DFT results

- Na5CuO2Te (P4/mmm, No. 123): rev-vdW-DF2 calculated minimum direct energy gap 1.638 eV
- SrHSBr (P63mc, No. 186): r²SCAN calculated minimum direct energy gap 4.583 eV
- LiO (C2/m, No. 12), uniaxially strained by -2.4% along [010]: GGA-PBEsol calculated minimum direct energy gap 2.757 eV [expt.: unstrained LiO (P63/mmc): optical gap 3.0 eV (powder, 295 K, UV/Vis diffuse reflectance)]
- RbAgSe (P63/mmc): r²SCAN0 calculated minimum direct energy gap 1.963 eV